Be2Pt in Fm-3m, No. 225
functional: HSE
average volume per atom: 12.6 Å^3/atom

Ni3Sn in P63/mmc
functional: r²SCAN
average volume per atom: 12.5 Å^3/atom
experiment: volume 12.89 Å³/atom (diffraction)

wurtzite zinc telluride in P63mc, No. 186, uniaxial [0001] strain of +0.8%
functional: PET-OMAD-S+D3(BJ) (machine-learned potential)
average volume per atom: 27.1 Å^3/atom
experiment: unstrained ZnTe (P63mc): volume 27.59 Å³/atom (diffraction)

CdMgTe2 in P-4m2, No. 115
functional: PET-OMAD-S (machine-learned potential)
average volume per atom: 33.8 Å^3/atom